[DFT-r2SCAN] Mg2TaN3 (space group Cmc21): Kurtz–Perry effective second-harmonic generation coefficient dKP = 4.00 pm/V, d_max for E(2ω) ∥ E(ω) = 8.37 pm/V, Miller's rule coefficient Δ = 0.068 pm/V
[DFT-r2SCAN] YRh3In2 (space group P-3m1): ε2^inter(3 eV) = 12, ε2^inter(5 eV) = 7.5
[HSE06+D3] Ge6Sb3As (space group R3m): V/N = 24.6 Å^3/atom
[the learned potential PET-MAD, at its own relaxed structure and not DFT's] RhSi (space group Pnma): MLIP-relaxed volume = 13.74 Å^3/atom, E_f (MLIP energies, MLIP-relaxed geometries) = -0.842 eV per atom, MLIP energy above competing phases (MLIP-relaxed structures) = -49 meV/atom [expt.: RhSi (P213): formation enthalpy = -122.17 kJ/mol; RhSi (P21/c): volume = 13.04 Å³/atom (diffraction)]
[r²SCAN+rVV10] Cu2Mo(NH3)4(CN)8 (space group Fdd2): magnitude of e²qQ/h at the Mo site = 5.63 MHz, highest zero-field quadrupole resonance frequency of the Mo nuclei = 1.58 MHz
[DFT-r2SCAN] Ta3Nb4N7 (space group P3m1), Bi dopant on a Ta site (Bi_Ta) (site 3 of 3), dopant: Bi, 11.1%: a-axis lattice constant = 2.962 Å, unit-cell parameter c = 20.32 Å, avg. dopant–NN distance (6 neighbors) = 2.433 Å, atomic volume change ΔΩ/Ω0 = 1.892 %
[DFT (LDA)] Al3GaP2As2 (space group Amm2): average high-frequency dielectric constant = 9.769, isotropically averaged refractive index n(λ → ∞) = 3.126
[DFT-r2SCAN] YPd4Cu3 (space group P4/mmm): heat of formation = -0.41 eV per atom
[r²SCAN+rVV10] cubic Co2FeGa(111)/hexagonal NiSb(0001): shortest nearest-neighbour distance across the interface = 2.41 Å, contact potential difference = -0.43 eV
[r²SCAN+rVV10] CaRhBi2 (space group Cmcm): Rh–Bi nearest-neighbor distance = 2.80 Å, Ca–Rh nearest-neighbor distance = 3.14 Å
[r²SCAN+rVV10] trigonal Sb2Te(0001)/cubic ZrN(100): interface separation energy = 0.960 J m⁻², shortest nearest-neighbour distance across the interface = 3.02 Å, contact potential difference = 2.05 eV
[DFT-PBEsol] SrLa4Ag5 (space group P4/mmm), (110) surface, 5.3 Å film (remark: doubtful: the cells may differ in a second way, such as a distortion that only some of them made, so their differences needn't come from the stated change): electron work function = 2.78 eV
[r²SCAN+D3(BJ)] C17H22B10 (space group P-1), at a pressure of 1 GPa (remark: without LO-TO splitting): highest optical phonon frequency at Γ = 3233 1/cm
[DFT-r2SCAN] LaCuSi (space group P-6m2): phonon contribution to the basal-plane electrical resistivity at room temperature = 51.34 micro-ohm cm, c-axis electron-phonon resistivity at room temperature = 159.5 micro-ohm cm, electron-phonon coupling constant λ = 0.426, electron MFP at room temperature = 5.836 nm
[r²SCAN+U] Y2Co(SO4)2(TeO3)2 (space group P-1): vibrational free energy F_vib at T = 50 K = 79 meV/atom, vibrational free energy F_vib at T = 100 K = 77 meV/atom, vibrational free energy F_vib at T = 200 K = 67 meV/atom, vibrational free energy F_vib at T = 298 K = 49 meV/atom, vibrational free energy F_vib at T = 600 K = -37 meV/atom, vibrational free energy F_vib at T = 1000 K = -205 meV/atom
[PBEsol+DMFT] TiCo2Al (space group Imm2), (100) surface plane, 4.6-Å-thick slab: max. long-lived d moment (PM state) = 0.771 Bohr magnetons, maximum short-time (τ = 0) d-shell moment = 1.652 Bohr magnetons, m*/m_band = 2.180